DFT results

| compound | space group | theory | mean plasma frequency [eV] | lab value |
|---|---|---|---|---|
| rocksalt hafnium nitride | - | r²SCAN, from the Fermi surface | 9.34 | HfN (Fm-3m): plasma energy = 7.3 eV (film, 295 K, Drude-Lorentz fit to published optical spectra) |
| HgAu$_5$Si | P4/mmm | r²SCAN, from the Fermi surface | 7.18 | - |
| NbTaC$_2$ | P4/mmm | r²SCAN, from the Fermi surface | 7.89 | - |
| Re$_2$MoHf | Fm-3m | r²SCAN, from the Fermi surface | 3.56 | - |